Calculated properties

FeB (space group Cmcm) by r2SCAN -> vibrational entropy (50 K) 0.6 J/(mol K), vibrational entropy (100 K) 4.6 J/(mol K), vibrational entropy (200 K) 17.6 J/(mol K), vibrational entropy (298 K) 30.0 J/(mol K), vibrational entropy (600 K) 58.8 J/(mol K), vibrational entropy (1000 K) 82.8 J/(mol K); vs measured: FeB (Pnma): standard entropy 27.7 J/(mol K) (298 K)
ErFe2Si2 (space group I4/mmm), +2% biaxial strain in the (001) plane, other dimensions held by PBEsol+DMFT -> electronic heat capacity coefficient γ 13.930 mJ/(mol K²)
WC-type MoP, applied [0001]–[11-20] shear of +4.5% by PBEsol+DMFT -> electronic heat capacity coefficient γ 1.998 mJ/(mol K²); vs measured: MoP (P-6m2): Sommerfeld coefficient 2.38 mJ/(mol K²) (from the heat capacity, on a single crystal)
TiVN (100) (space group P4/nmm), thickness t = 4.5 Å by PBEsol+DMFT -> electronic heat capacity coefficient γ 5.778 mJ/(mol K²)
TiNb5C2As2 (space group Amm2) by PBEsol+DMFT -> electronic heat capacity coefficient γ 12.76 mJ/(mol K²)
Mg2Ni3Rh (space group R-3m) by r2SCAN -> energy above hull 29 meV/atom, cohesive energy 4.02 eV/atom, states at Fermi level 0.81 per eV per atom, unenhanced Sommerfeld coefficient 11.46 mJ/(mol K²), density 6.71 g/cm³
TiAl2Ge (space group I4/mmm) by r²SCAN, harmonic -> ratio of the lowest phonon gap's upper edge to its lower (1 if there is no gap) by r2SCAN 1, zero-point energy by r2SCAN 42.8 meV per atom, vibrational entropy at 298 K by r2SCAN 102.0 J/(mol K)
SrPdPtGa2 (space group P4/nmm) by r2SCAN -> energy above hull 62 meV/atom, cohesive energy 4.26 eV/atom, states at Fermi level 0.55 per eV per atom, unenhanced Sommerfeld coefficient 6.45 mJ/(mol K²), density 8.84 g/cm³, formation energy with spin-orbit coupling -0.796 eV/atom
SrMg2Zn2 (space group C2/m) by r2SCAN -> energy above hull 28 meV/atom, cohesive energy 1.78 eV/atom, states at Fermi level 0.61 per eV per atom, unenhanced Sommerfeld coefficient 7.20 mJ/(mol K²), density 3.54 g/cm³
ordered Ga0.25Al0.75Sb (space group Cm) by r2SCAN -> lowest optical phonon at the zone centre (negative if imaginary) 46.12 cm⁻¹, mean linear thermal expansion coefficient at 300 K 4.380 10⁻⁶/K, mean Grüneisen parameter at 300 K 0.558, heat capacity at constant pressure at 300 K 46.02 J/(mol K), entropy at 298.15 K 67.80 J/(mol K)
Sc4IrNi2Zn (space group R-3m) by PBEsol+DMFT -> electronic heat capacity coefficient γ 13.792 mJ/(mol K²)
cubic Nb3Sn, (110) biaxial strain, ε = -3% by PBEsol+DMFT -> electronic heat capacity coefficient γ 13.028 mJ/(mol K²); vs measured: unstrained Nb3Sn (A15, Pm-3n): Sommerfeld coefficient 54.8 mJ/(mol K²)
Ti2Te (001) (space group I4/mmm), thickness t = 13.1 Å by PBEsol+DMFT -> electronic heat capacity coefficient γ 14.052 mJ/(mol K²)
Co2AlSn (space group P4/mmm), P4/mmm configuration, 67% heteroatomic pairs by PBEsol+DMFT -> electronic heat capacity coefficient γ 23.592 mJ/(mol K²)
amorphous SiO2–CaO (90 mol% SiO2, 10 mol% CaO) by r²SCAN+rVV10 (remark: a learned potential made the glass; the cells have voids) -> vibrational entropy at 300 K 1.77 k_B per atom, zero-point energy 101 meV/atom
Ti3Ni2In3 (space group P-62m) by r2SCAN -> energy above hull 47 meV/atom, cohesive energy 4.14 eV/atom, states at Fermi level 0.65 per eV per atom, unenhanced Sommerfeld coefficient 12.24 mJ/(mol K²), density 7.52 g/cm³